At the r2SCAN+U level, LiYMo3O8 (space group P3m1) shows a ΔEf of -2.38 eV per atom. According to WC, ordered In0.5Ga0.5P (space group R-3m) has a N(E) within ~0.2 eV of EF of 0.536 states/eV per atom and a ⟨vF⟩ of 7.069 10⁵ m/s. According to r2SCAN+U, KNi2AsO6 (space group P312) has a theoretical density of 4.08 g/cm3 and an E_compound − E_competing phases of 53 meV per atom. At the r2SCAN+rVV10 level, monoclinic InSe shows a mh* along the heaviest direction of 1.14 m₀, a VB1–VB2 splitting at the VBM of 1.24 eV, a smallest splitting between the lowest and next conduction bands near the conduction band minimum of 1.17 eV, a closest approach in energy of the top valence band to the next lower band around the VBM of 0.88 eV and an averaged effective mass of the heavier carrier type (electron or hole) of 0.34 m₀. Experiment gives InSe (gamma-rhombohedral, R3m) a hole mass of 0.17 m_e (along c, quoted measured value from earlier work).